First-principles data

We ran r²SCAN shifted to the HSE06 gap on orthorhombic La4PrN5 [Immm, orthorhombic] and found that its long-wavelength refractive index is 3.27, its optical dielectric constant is 10.7, its real refractive index (589 nm) is 2.65, its long-wavelength birefringence is 0.015, its Δn at 589 nm is 0.005 and its direct absorption onset at α = 1 μm⁻¹ is 0.87 eV.

We ran r²SCAN+U shifted to the HSE06 gap on Sr2FeScO5 [Cmc21] and found that its long-wavelength refractive index is 1.97, its optical dielectric constant is 3.88, its real refractive index (589 nm) is 2.02, its long-wavelength birefringence is 0.046, its Δn at 589 nm is 0.050 and its Abbe number is 28.

We ran r²SCAN+rVV10 shifted to the HSE06 gap on tetragonal Ga2AlSb3 [I-4m2, tetragonal] and found that its long-wavelength refractive index is 3.49, its optical dielectric constant is 12.2, its real refractive index (589 nm) is 4.54, its long-wavelength birefringence is 0.000, its Δn at 589 nm is 0.007 and its direct absorption onset at α = 1 μm⁻¹ is 1.25 eV.

When tetragonal PbCePa2O8 [I-4m2, tetragonal] is calculated with r²SCAN shifted to the HSE06 gap, the long-wavelength refractive index is 2.49, the optical dielectric constant is 6.21, the real refractive index (589 nm) is 2.48, the long-wavelength birefringence is 0.004, the Δn at 589 nm is 0.057 and the direct absorption onset at α = 1 μm⁻¹ is 1.54 eV.

When monoclinic Na2LaPuS4 [P2/m, monoclinic] is calculated with r²SCAN shifted to the HSE06 gap, the long-wavelength refractive index is 2.19, the optical dielectric constant is 4.78, the real refractive index (589 nm) is 2.30, the long-wavelength birefringence is 0.188, the Δn at 589 nm is 0.253 and the direct absorption onset at α = 1 μm⁻¹ is 2.53 eV.

We ran r²SCAN shifted to the HSE06 gap on monoclinic Pb3MgNb2O9 (lead magnesium niobate) [Cm, monoclinic] and found that its long-wavelength refractive index is 2.35, its optical dielectric constant is 5.52, its real refractive index (589 nm) is 2.44, its long-wavelength birefringence is 0.080, its Δn at 589 nm is 0.098 and its Abbe number is 21. Experiment gives Pb3MgNb2O9 (Pm-3m) a refractive index of 2.56 (single crystal, at 630 nm, 298 K, zero electric field). Experiment gives Pb3MgNb2O9 (cubic perovskite (average), B-site disordered relaxor, Pm-3m) an electronic permittivity of 5.83 (single crystal, fit of IR reflectivity).

We ran r²SCAN+rVV10 shifted to the HSE06 gap on RaIF [P4/nmm] and found that its long-wavelength refractive index is 1.89, its optical dielectric constant is 3.57, its real refractive index (589 nm) is 1.93, its long-wavelength birefringence is 0.009, its Δn at 589 nm is 0.009 and its Abbe number is 33.

When tetragonal RbLiZnPo2 [I-4m2, tetragonal] is calculated with r²SCAN+rVV10 shifted to the HSE06 gap, the long-wavelength refractive index is 2.66, the optical dielectric constant is 7.08, the real refractive index (589 nm) is 3.02, the long-wavelength birefringence is 0.016, the Δn at 589 nm is 0.081 and the direct absorption onset at α = 1 μm⁻¹ is 1.50 eV.